Calculations on PbCl2-type ThS₂ [Pnma] with r2SCAN yield a volume of 22.6 Å³ per atom. Experimentally, it has a volume of 22.25 Å³/atom (diffraction).

Calculations on tetragonal CoNi₂Ga₃ [P4/mmm] (8 GPa) with SevenNet-0 (machine-learned potential) yield a volume of 11.7 Å³ per atom.

With HSE06, we obtain for orthorhombic V₁₁Co [Immm] (uniaxial strain ε = +1.2% along [001]) a volume of 12.7 Å³ per atom.

Calculations on LaCoSi2 [Cmcm] with PET-OMat-S (machine-learned potential) yield a volume of 17.9 Å³ per atom.

With rVV10, we obtain for trigonal ordered CrS₁.₅Se₀.₅ [P3m1] (6 GPa) a volume of 15.9 Å³ per atom.

Calculations on ReCl3 [R-3m] with r²SCAN+rVV10 yield a volume of 25.5 Å³ per atom. In experiments on it, the volume is 26.13 Å³/atom (diffraction).

With r2SCAN, we obtain for tetragonal Zr₂Ag₃ [P4/nmm] a volume of 19.3 Å³ per atom.

With PBEsol, we obtain for tetragonal Ni₂Ir₄GaAl [P4/mmm] a volume of 13.0 Å³ per atom.

With vdW-DF-cx, we obtain for CdI2-type GeS₂ a volume of 19.5 Å³ per atom. Experimentally, GeS2 (I-42d) has a volume of 22.88 Å³/atom (diffraction).

With r²SCAN+rVV10, we obtain for Li2HgGa2I6 [P-1] a volume of 35.2 Å³ per atom.

With r²SCAN+rVV10, we obtain for SmAlSF4 [Pm] a volume of 14.0 Å³ per atom.

Calculations on tetragonal FeON [I4/mmm] with r2SCAN yield a volume of 10.6 Å³ per atom.

Calculations on tetragonal Na₂AlH₅ [P4/mmm] (biaxial ε_∥ = +3.6%, (110) plane) with LDA yield a volume of 11.7 Å³ per atom.

With r2SCAN, we obtain for orthorhombic Sc₅Sb₄S [Immm] a volume of 24.0 Å³ per atom.

Calculations on tetragonal ordered In₀.₇₅Ga₀.₂₅Sb [P4̄m2] with PET-OMat-S (machine-learned potential) yield a volume of 34.9 Å³ per atom.

Calculations on cubic Sr₆ZrO₈ [Fm3̄m] (8 GPa) with r2SCAN yield a volume of 16.3 Å³ per atom.

With r2SCAN, we obtain for tetragonal Li₄Au₂InAl [P4̄m2] a volume of 15.8 Å³ per atom.

With PBEsol, we obtain for tetragonal NbPt₈ [I4/mmm] a volume of 15.2 Å³ per atom.

Calculations on ThCr2Si2-type BaRu₂As₂ with PET-OMAD-S (machine-learned potential) yield a volume of 20.8 Å³ per atom.

Calculations on orthorhombic Li₂IrH₃ [Immm] with PBEsol yield a volume of 7.8 Å³ per atom.

With PET-OMat-S+D3(BJ) (machine-learned potential), we obtain for tetragonal Rb₂HgO₂ [I4/mmm] (biaxial ε_∥ = -3%, (110) plane) a volume of 23.7 Å³ per atom. Experiment gives unstrained Rb2HgO2 (I4/mmm) a volume of 24.20 Å³/atom (diffraction).

With r2SCAN, we obtain for trigonal Ti₄Mo₂N₇ [P3̄m1] a volume of 10.2 Å³ per atom.

Calculations on La2Y2In3 [Cmmm] with r2SCAN yield a volume of 29.8 Å³ per atom.

Calculations on tetragonal Fr₈Au₅S [I4̄] with r2SCAN yield a volume of 46.0 Å³ per atom.

With r2SCAN, we obtain for monoclinic CeSc₃S₆ [P2₁/m] a volume of 21.0 Å³ per atom.

Calculations on tetragonal MgCdSc₈Zr₂ [I4/mmm] (biaxial ε_∥ = -0.8%, (110) plane) with PBEsol yield a volume of 22.4 Å³ per atom.

With r2SCAN, we obtain for orthorhombic La₂CuHfS₅ [Cmc2₁] a volume of 21.0 Å³ per atom.

With r²SCAN+rVV10, we obtain for CeInSiS4 [P-1] a volume of 24.8 Å³ per atom.

Calculations on tetragonal ZrCoCu₂ [I4/mmm] with r2SCAN yield a volume of 13.4 Å³ per atom.

With r2SCAN, we obtain for K2TaNbO6 [Imm2] (+1% biaxial strain in the (010) plane) a volume of 13.0 Å³ per atom.

Calculations on Zn3HgSe2STe [Pm] with HSE06 yield a volume of 25.2 Å³ per atom.

With PBEsol, we obtain for YTiF6 [Fm-3m] a volume of 17.5 Å³ per atom.